Calculations on NbGa (space group Cmcm) with DFT (PBEsol) yield a density of states within about 0.2 eV of the Fermi level of 0.265 states/eV per atom and a mean Fermi velocity of 4.520 10⁵ m/s.

With HSE06 hybrid DFT, we obtain for tetragonal La3YIn4 (space group No. 123) a density of states within about 0.2 eV of the Fermi level of 0.324 states/eV per atom.

Calculations on Co2NiAg3 (space group P3m1) (+1% biaxial strain in the (0001) plane) with DFT (PBEsol) yield a density of states within about 0.2 eV of the Fermi level of 1.030 states/eV per atom, a spin polarisation near the Fermi level of -69.17 %, a largest spin moment on one atom of 1.790 μB and a mean in-plane stress, positive in tension of 3.020 GPa.

Calculations on rhombohedral BaAu2Si (space group No. 160) with DFT (PBEsol) yield a density of states within about 0.2 eV of the Fermi level of 0.533 states/eV per atom and a mean Fermi velocity of 5.181 10⁵ m/s.

With HISS, we obtain for ScPt5Si (space group P4/mmm) a density of states within about 0.2 eV of the Fermi level of 0.216 states/eV per atom.

With HSE06 hybrid DFT, we obtain for a (010) slab of MoRuNi (ca. 8 Å thick, in the ordered crystal's own setting, outermost Ni sites occupied by Ir) a density of states within about 0.2 eV of the Fermi level of 0.802 states/eV per atom.

Calculations on tetragonal NpSb (space group No. 123) with WC yield a density of states within about 0.2 eV of the Fermi level of 3.030 states/eV per atom, a mean Fermi velocity of 1.231 10⁵ m/s, a spin polarisation near the Fermi level of 84.69 % and a largest spin moment on one atom of 3.916 μB. In experiments on NpSb (Fm-3m), the ordered moment is 2.5 μB (for Np, by neutron diffraction, on a polycrystal).

With r2SCAN meta-GGA, we obtain for tetragonal Nb2Ag (space group No. 139) a density of states within about 0.2 eV of the Fermi level of 0.658 states/eV per atom, a Drude plasma energy (mean over directions) of 5.977 eV, a Drude plasma energy (in the basal plane) of 6.402 eV, a Drude plasma energy (along c) of 5.021 eV, a resistivity times mean free path, ρλ (mean over directions) of 9.091 10⁻¹⁶ Ω m² and a resistivity times mean free path, ρλ (in the basal plane) of 7.698 10⁻¹⁶ Ω m².

With r2SCAN meta-GGA, we obtain for cubic MgHf3N4 (space group No. 221) (applied [001]–[110] shear of +3.6%) a density of states within about 0.2 eV of the Fermi level of 0.143 states/eV per atom, an energy relative to the unstrained cell of 8.018 meV/atom and a shear stress of 6.382 GPa.

With DFT (PBEsol), we obtain for cubic Cu3Si (space group No. 221) a density of states within about 0.2 eV of the Fermi level of 0.288 states/eV per atom, a mean Fermi velocity of 9.669 10⁵ m/s, a Drude plasma energy (mean over directions) of 8.102 eV and a resistivity times mean free path, ρλ (mean over directions) of 7.708 10⁻¹⁶ Ω m².

With HISS, we obtain for tetragonal MgTaCo2 (space group No. 123) ((001)-plane biaxial strain: +0.8%) a density of states within about 0.2 eV of the Fermi level of 0.368 states/eV per atom, a spin polarisation near the Fermi level of -16.12 % and a largest spin moment on one atom of 1.730 μB.

Calculations on AlB2-type BaGa2 with DFT (PBEsol) yield a density of states within about 0.2 eV of the Fermi level of 0.696 states/eV per atom, a shear modulus (Hill average) of 27.29 GPa, a Young's modulus (Hill average) of 67.01 GPa, an elastic constant C11 of 86.30 GPa, an elastic constant C12 of 31.57 GPa and an elastic constant C13 of 17.32 GPa.